First-principles data

r2SCAN predicts that the Sc-Ag-Ga compound Sc3AgGa5 (P-62m, no. 189) has a phonon energy ħω below which 50% of the resistivity ρ(77 K) arises of 11 meV.

r²SCAN+rVV10 gives the Ca-La-Bi compound Ca2LaBi5 (I4/mmm, no. 139) an elastic shear modulus of 15.3 GPa, a Young's modulus E of 41.7 GPa, a Poisson ratio of 0.36, a ρ_calc of 8.53 g cm⁻³, a bulk modulus of elasticity of 51.0 GPa and a universal anisotropy of 0.69.

r2SCAN predicts that the lanthanum manganese platinum silicide La2MnPt4Si3 (P-4m2, no. 115) has a highest spin moment in any atom-centred sphere of 3.85 Bohr magnetons.

r²SCAN+rVV10 and r²SCAN predicts that ZrGeTe4 (Cmc21, no. 36) has a mean energy of the longitudinal polar phonons of 16 meV.

Experiment gives FeF2 (P42/mnm) a = 4.695, c = 3.31 Å (rutile). PBE gives rutile FeF2 (P42/mnm) a length of lattice vector a of 4.728 Å and a c-axis length of 3.355 Å.

DD-RSH-CAM predicts that a gallium-on-scandium antisite defect (Ga_Sc) in scandium gallium oxide Sc3Ga5O12 (Ia-3d, no. 230) has a (4+/2+) defect level above the top of the valence band of 1.37 eV, a (4+/2+) defect level below the bottom of the conduction band of 5.37 eV, a (2+/0) defect level above the top of the valence band of 1.92 eV, a (2+/0) defect level below the bottom of the conduction band of 4.83 eV, a (0/2-) defect level above the top of the valence band of 5.47 eV and a (0/2-) defect level below the bottom of the conduction band of 1.27 eV.

HSE06 predicts that the aluminum interstitial (Al_i) in a-La40O60 (mean over sites) (remark: this method failed its lab check; a learned potential made the glass) has a (3+/+) defect level above the top of the valence band of 3.92 eV and a (3+/+) defect level below the bottom of the conduction band of 0.80 eV.

LDA predicts that Ca4Ag3AuSb4 (Imm2) (remark: doubtful: it includes the strain energy of another functional's geometry) has a ΔHf of -0.73 eV atom⁻¹.

r2SCAN predicts that Mg3Pt3In (R-3m) has a mean interband ε″ (800–2500 nm) of 41.

r2SCAN gives the francium thallium fluoride Fr2TlF4 (I4/mmm, no. 139) a real permittivity ε′ at 633 nm of 1.7 and an optical dielectric constant (imaginary part, 633 nm) of 0.06.

r²SCAN with HSE06 band edges predicts that Tb on Cu's site in Cu3GaAl2Se6 (C2) (site 2a at 0 0 0, in the growth that favours it most) (remark: further charges may be stable) has a formation energy at the VBM for charge state +2 of 0.86 eV, a formation energy at the VBM for charge state +1 of 2.38 eV, a formation energy at the VBM for charge state 0 of 3.72 eV, a formation energy at the VBM for charge state -1 of 6.05 eV and a formation energy at the VBM for charge state -2 of 8.18 eV.

r2SCAN predicts that filled skutterudite SmFe4P12 has a free-carrier plasma frequency of 1.59 eV, a root mean square (RMS) electron velocity on the Fermi surface of 1.72 ×10⁵ m/s and a product of resistivity and mean free path of 38.7 ×10⁻¹⁶ Ω m².

r²SCAN+rVV10 gives the (310) surface of CuMgInTe3 (C2221) (against: Si) a VBM depth below vacuum (semi-local functional) of 5.04 eV and a surface electron affinity at the semilocal level of 4.10 eV.

r²SCAN+rVV10 with HSE06 band edges predicts that a tellurium-on-cadmium antisite defect (Te_Cd) in sphalerite-type cadmium telluride has a (-/2-) defect level above the top of the valence band of 1.32 eV and a (-/2-) defect level below the bottom of the conduction band of 0.25 eV.

r²SCAN shifted to the HSE06 gap+SOC predicts that KPb2BiCl8 (P2/m) has a RI at 589 nm (35° from the c axis) of 2.09, an index of refraction along b at a wavelength of 589 nm of 2.12 and a n (λ = 589 nm, E at 35° to a) of 2.17.

r2SCAN gives Be4SiO3N2 (I-4m2, no. 119) a K0 of 230 GPa.

Experimentally, Co2TaAl (phase not stated) has a saturation moment per atom of 0.375 μB (at 4.2 or 5 K). r2SCAN predicts that the Co-Ta-Al compound Co2TaAl (P4/mmm, no. 123) has a Js of 0.47 T and a spin polarization of the density of states at the Fermi level of 82 %.

r²SCAN+rVV10 shifted to the HSE06 gap gives C16H19NO (P-1, no. 2) a zero-frequency electronic refractive index of 1.77, an electronic contribution to the dielectric constant of 3.15, a refractive index at 589 nm of 1.84, a long-wavelength birefringence of 0.328, a Δn at 589 nm of 0.430 and a Vd of 13.

r²SCAN+rVV10 with HSE06 band edges predicts that substitutional zirconium on the actinium site (Zr_Ac) in rubidium actinium bismuth sulfide Rb3Ac2BiS6 (C2/m, no. 12) (remark: further charges may be stable) has a no. of unpaired electrons for defect charge +1 of 0.00, a no. of unpaired electrons for defect charge 0 of 1, a no. of unpaired electrons for defect charge -2 of 1 and a no. of unpaired electrons for defect charge -3 of 0.00.

r²SCAN+U predicts that the copper magnesium iron oxide Cu3MgFe2O8 (C2/m, no. 12) (temperature: 300, grain: 20) (remark: without scattering by electrons or spins) has a largest principal value of the r2SCAN+U BTE lattice thermal conductivity tensor at 300 K of 19.39 W m⁻¹ K⁻¹, an average κL at 300 K without isotope scattering (r2SCAN+U, phonon BTE) of 17.87 W m⁻¹ K⁻¹, an a-axis lattice thermal conductivity κ_lat at 300 K (r2SCAN+U, phonon BTE) of 15.22 W m⁻¹ K⁻¹, a lattice contribution to the thermal conductivity along b at 300 K (Peierls–Boltzmann equation, r2SCAN with a Hubbard U correction) of 19.39 W m⁻¹ K⁻¹ and a c-axis lattice thermal conductivity at 300 K from the Boltzmann transport equation with r2SCAN+U of 18.60 W m⁻¹ K⁻¹.

LDA gives substitutional sulfur on the tellurium site (S_Te) in lanthanum indium telluride La5InTe4 (I4/m, no. 87) (1 in 16) an electronic density of states near the Fermi level (within about 0.4 eV) of 0.478 states/eV per atom.

In the lab, NaTl (Fd-3m) shows a volume of 26.19 Å³/atom (diffraction). r2SCAN gives NaTl (sodium thallide) (Cmcm, no. 63) a volume per atom of 29.4 Å³ per atom.

TM predicts that the Nb-Co compound Nb2Co (I4/mcm, no. 140) has an electronic density of states near the Fermi level (within about 0.2 eV) of 0.901 states/eV per atom.

PBEsol gives Na2HgSnSeS3 (P1, no. 1) an average distance from S to its 4 nearest neighbors of 2.620 Å.